First-principles data

As measured, Os (P63/mmc) at ambient pressure has a volume of 13.99 Å³/atom (diffraction). At the DFT (PBEsol) level, Os (P63/mmc) (at 6 GPa) shows a V/N of 13.7 Å³ per atom.
Experimentally, ScPd3 (Pm-3m) has a volume of 15.50 Å³/atom (diffraction). According to DFT (PBE), L12 ScPd₃ has a V/N of 16.1 Å³ per atom.
According to r2SCAN+rVV10, CsBSe₂ (C2/c, No. 15) has a V/N of 28.5 Å³ per atom.
Experimentally, unstrained Zn (P63/mmc) has a volume of 15.21 Å³/atom (diffraction). According to MACE-MPA-0 (machine-learned potential), hexagonal close-packed zinc (uniaxial strain ε = +2.4% along [112̄0]) has a V/N of 15.2 Å³ per atom.